Calculated properties

yttrium bismuth oxide (YBiO3) (space group R-3, rhombohedral), (0001) slab, slab thickness = 14.8 Å; DFT-HSE06; mean distance to the nearest neighbour 2.213 Å; distance between the film's outermost nuclei 12.59 Å; shortest distance between two atoms 2.108 Å
Hg3TeO6 (space group Ia-3); DFT-r2SCAN; energy above hull 0.0 meV/atom; cohesive energy 2.78 eV/atom; density 8.75 g/cm³; formation energy with spin-orbit coupling -0.699 eV/atom
antiperovskite Co3CuN; DFT-r2SCAN; field gradient Vzz (Co) -3.69 ×10²¹ V/m²; field gradient's asymmetry (Co) 0.00; quadrupole coupling size (Co) 37.5 MHz; highest NQR line (Co) 8.03 MHz; field gradient Vzz (Cu) 0.00 ×10²¹ V/m²; field gradient Vzz (N) 0.00 ×10²¹ V/m²
ErS in contact with AlGaN2(000-1); r2SCAN with HSE06 band edges (remark: this method failed its lab check; 4f levels left out); electron barrier 1.64 eV; hole barrier 2.55 eV
K3OBr(100) (space group P4/mbm, tetragonal), slab thickness = 10.9 Å; DFT-PBEsol; surface electron affinity 1.0 eV
cesium cadmium manganese bromide (Cs2CdMnBr6) (space group R-3m, rhombohedral); r2SCAN+U+rVV10; mean Bader charge (Cs) 0.86 e; mean Bader charge (Cd) 1.08 e; mean Bader charge (Mn) 1.36 e; mean Bader charge (Br) -0.69 e
MoPt6Zn (space group P4/mmm); DFT-r2SCAN; resistivity times mean free path along worst axis 26.1 ×10⁻¹⁶ Ω m²
V2WRh9 (space group R-3m); DFT-r2SCAN; mean interband ε2 from 800 to 2500 nm 52
potassium mercury antimonide (KHgSb) (space group P6_3/mmc, hexagonal), mobile electrons; HSE06 with spin–orbit coupling; Seebeck coefficient at 300 K (doping 1e+18 per cm³) -311 μV/K; Seebeck coefficient at 300 K (doping 1e+19 per cm³) -135 μV/K; Seebeck coefficient at 300 K (doping 1e+20 per cm³) -41 μV/K
MgAs2Br2 (space group R-3m); rev-vdW-DF2; theoretical band gap 1.1 eV
LaNpN2Te (space group Cmcm, orthorhombic); DFT-r2SCAN; electron mass (along c) 1.1 m_e; electron mass (along a) 4.1 m_e; electron mass (along b) 23 m_e
Y6GeSe5 (space group C2/m, monoclinic); DFT-r2SCAN; bulk modulus 79 GPa
lithium iridium oxide (Li4IrO4) (space group I4/m, tetragonal); SevenNet-l3i5 (machine-learned potential) (remark: not the ground state); lowest optical phonon at the zone centre (negative if imaginary) -251.2 cm⁻¹
gallium molybdenum oxide (Ga2MoO6) (space group P4_2/mnm, tetragonal); DFT-r2SCAN; elastic constant (C11) 281 GPa; elastic constant (C12) 190 GPa; elastic constant (C13) 152 GPa; elastic constant (C33) 452 GPa; elastic constant (C44) 102 GPa; elastic constant (C66) 202 GPa
Sc-Rh-In compound Sc3Rh2In3 (space group P-62m, hexagonal); DFT-r2SCAN; shear modulus 42.4 GPa; Young's modulus 111 GPa; Poisson ratio 0.31; density 7.20 g/cm³; hydrostatic bulk modulus 98.2 GPa; universal anisotropy index 0.37
sodium hafnium fluoride (Na5Hf2F13) (space group C2/m, monoclinic); DFT-r2SCAN; elastic constant (C46) 4.5 GPa
Hf6IrAl2 (space group P-62m); DFT-r2SCAN; states at the Fermi level per eV per atom of its element (Hf 5d) 0.99; states at the Fermi level per eV per atom of its element (Ir 5d) 0.37; states at the Fermi level per eV per atom of its element (Al 3p) 0.25
Ba2Sr3Ca (space group C2/c); DFT-r2SCAN; nearest neighbours (Sr–Ca) 3.92 Å; nearest neighbours (Ba–Ba) 4.19 Å
WOCl4 (space group I4, tetragonal); rev-vdW-DF2; theoretical least direct gap 1.93 eV
lead sulfide (PbS) (space group P2_1/m, monoclinic); DFT-PBEsol (remark: doubtful); mean electronic relative permittivity 11.41; long-wavelength refractive index (mean over directions) 3.378 [lab value: PbS (Fm-3m): electronic permittivity = 17.2 (298 K), refractive index = 3.9 (at 589 nm)]
Zr6PtZn (space group I4/mmm); DFT-r2SCAN; width of hyperbolic range 0.00 eV; mean interband ε2 from 800 to 2500 nm 55
silver chromium chloride (Ag5CrCl8) (space group Cmmm, orthorhombic); r2SCAN+U; energy of formation -0.8 eV per atom
copper vanadium oxide (CuV2O6) (space group P-1, triclinic), -0.5% strain applied along the [001] axis; MACE-MPA-0+D3(BJ) (machine-learned potential); lowest optical phonon at the zone centre (negative if imaginary) 100.7 cm⁻¹
strontium platinum silicide (Sr2Pt3Si5) (space group Ibam, orthorhombic); DFT-r2SCAN; field gradient Vzz (Sr) 2.64 ×10²¹ V/m²; field gradient's asymmetry (Sr) 0.81; quadrupole coupling size (Sr) 19.5 MHz; highest NQR line (Sr) 3.06 MHz
Ca2IrAl3 (space group R-3m); DFT-r2SCAN; permittivity at 633 nm (ε1) -9.8; permittivity at 633 nm (ε2) 14
ZnF2·2H2O (space group C2/m, monoclinic); r2SCAN+rVV10; energy above hull 2 meV/atom; cohesive energy 3.65 eV/atom; density 3.19 g/cm³
Ca3GeN3 (space group R-3), neutral N vacancy, N-rich; DFT-r2SCAN; defect formation energy 2.2 eV
Ti-Au-Cu-In compound TiAuCuIn (space group F-43m, cubic); DFT-PBEsol; energy of formation -0.2 eV per atom
lanthanum rhodium zinc germanide (La2Rh4ZnGe3) (space group P-4m2, tetragonal); AM05; density of states within about 0.2 eV of the Fermi level 0.689 states/eV per atom
europium copper arsenide (EuCu4As2) (space group R-3m, rhombohedral); DFT-r2SCAN; volume 16 Å³ per atom [lab value: volume = 16.71 Å³/atom (diffraction)]
Ca-Pa-Rh compound Ca2PaRh2 (space group C2/c, monoclinic); DFT-r2SCAN; states at Fermi level with spin-orbit coupling 0.68 per eV per atom
La-Mn-Ir compound LaMn2Ir3 (space group P6/mmm, hexagonal); r2SCAN with spin–orbit coupling; spin magnetisation 0.78 T